Calculated properties

Calculations on TlAu3Rb2 [Pmma] with r2SCAN+rVV10, from the optical spectrum yield a plasma energy of the free electrons of 1.89 eV.
Calculations on PdTm2Ge3 [P6/mmm] with DFT-r2SCAN (remark: 4f moments left out) yield a net magnetic moment of 0.0 μB/atom.
With DFT-PBE, we obtain for CuO [I4/mmm] a density of 5.67 g/cm³, an energy above competing phases of 156 meV/atom, a cohesive energy of 3.74 eV/atom and a states at Fermi level of 0.39 per eV per atom. Experiment gives CuO (C2/c) a cohesive energy of 744.8 kJ/mol (298.15 K, atomisation enthalpy at 298 K). Experiment gives CuO (tenorite, C2/c) a density of 6.4 g/cm³.
Calculations on NaGeBr3 [R-3] with vdW-DF-cx yield a volume of 30 Å³/atom.
Calculations on Mo2Ti [I4/mmm] with DFT-PBE yield a theoretical band gap of 0.0 eV.
Calculations on Mg2SeO6Te [Pmn2_1] with DFT-HSE06 yield a theoretical least direct gap of 5.25 eV.
Calculations on RbNa2BaH5 [C2] with DFT-r2SCAN yield a net magnetic moment of 0.0 μB/atom.
Calculations on GaIr2Ba3 [Cm] with DFT-r2SCAN yield a density of 6.49 g/cm³ and a cohesive energy of 4.27 eV/atom.
With DFT-r2SCAN, we obtain for Na2N3Cl [R-3m] a highest vibration at Γ, without the longitudinal shift of 2198 cm⁻¹, a strongest Raman line between 120 and 400 cm⁻¹ of 164 cm⁻¹, a scattering efficiency of the strongest Raman line between 120 and 400 cm⁻¹ of 60.6 10⁻⁹ per cm and steradian, a scattering efficiency of all the Raman lines between 120 and 400 cm⁻¹, longitudinal ones aside of 66.3 10⁻⁹ per cm and steradian and a share of the strongest Raman line between 120 and 400 cm⁻¹ in the spectrum's area of 9 %.
Calculations on LuBa2LiSi2 [Pmc2_1] with r2SCAN+rVV10 yield a density of 4.86 g/cm³, an energy above competing phases of 59 meV/atom and a cohesive energy of 3.87 eV/atom.
Calculations on ScCu2Al [Fm-3m] with DFT (LDA) yield a bulk modulus of 132 GPa.
With DFT-r2SCAN, we obtain for cubic WNaO3 a volume of 12 Å³/atom. Measurements on it find a volume of 11.50 Å³/atom (diffraction).
Calculations on Al2SeS4 [I4/m] with r2SCAN, of the electrons alone, at long wavelengths yield a birefringence of 0.657 and a refractive index of 2.639.
Calculations on ScBaTlBr6 [P-1] with DD-r2SCANH with spin-orbit coupling yield a theoretical band gap of 5.1 eV.
With DFT-PBEsol, we obtain for HgBeS2 [R3m] a hole mass (harmonic mean over directions) of 0.322 m_e, a shear modulus (Hill average) of 28.73 GPa, a Young's modulus (Hill average) of 75.86 GPa, an elastic constant C11 of 94.83 GPa and an elastic constant C12 of 43.38 GPa.
Calculations on La2Bi [I4/mmm] with DFT-PBEsol yield a formation energy of -0.8 eV/atom.